With DFT (r2SCAN), we obtain for triclinic Y2Mn17C2 (yttrium manganese carbide) in P1 an average volume per atom of 14.6 A^3/atom.
Calculations on tetragonal CrKBrCl2 in P4/mmm with r²SCAN+U+rVV10 yield an average volume per atom of 25.3 A^3/atom.
With PET-OMat-S (machine-learned potential), we obtain for tetragonal Hf3Co2Cu intermetallic in P4/mmm an average volume per atom of 16.1 A^3/atom.
Calculations on trigonal Ag3O (silver oxide) in P-31m with DFT (r2SCAN) yield an average volume per atom of 15.2 A^3/atom. When it is measured, the volume is 15.16 Å³/atom (diffraction).
Calculations on rhombohedral ScTaN2 (scandium tantalum nitride) in R3m with hybrid DFT (HSE06) yield an average volume per atom of 10.8 A^3/atom.
With DFT (r2SCAN), we obtain for tetragonal Mn2Pt9Sb (manganese platinum antimonide) in P4/mmm an average volume per atom of 15.5 A^3/atom.
Calculations on monoclinic SrBi2O4 (strontium bismuth oxide) in C2/m (-2% (100) biaxial strain) with rev-vdW-DF2 yield an average volume per atom of 17.7 A^3/atom.
With r²SCAN+U, we obtain for NiSeO4 in Cmcm an average volume per atom of 11.7 A^3/atom. Measurements on it find a volume of 11.58 Å³/atom (diffraction).
Calculations on tetragonal SrAg2AuGa4 intermetallic in I4/mmm (uniaxial [001] strain of +3.6%) with DFT (r2SCAN) yield an average volume per atom of 21.0 A^3/atom.
With DFT (r2SCAN), we obtain for Ca6Ag5Sb in Immm an average volume per atom of 25.6 A^3/atom.
Calculations on monoclinic La4RhGa intermetallic in C2/c with DFT (r2SCAN) yield an average volume per atom of 29.6 A^3/atom.
With DFT (r2SCAN), we obtain for CsCuScS3 in Cmcm an average volume per atom of 24.4 A^3/atom.
With DFT (r2SCAN), we obtain for rhombohedral La2NS in R-3m an average volume per atom of 21.9 A^3/atom.
With BLYP+D3(BJ), we obtain for rhombohedral BiAsSe3 in R3m (at 2 GPa) an average volume per atom of 24.7 A^3/atom.
With DFT (r2SCAN), we obtain for rhombohedral TaNb6Co6 intermetallic in R-3m an average volume per atom of 14.3 A^3/atom.
With DFT (LDA), we obtain for tetragonal YCu4Zn2 intermetallic in I4/mmm (+2.25% (001) biaxial strain) an average volume per atom of 13.9 A^3/atom.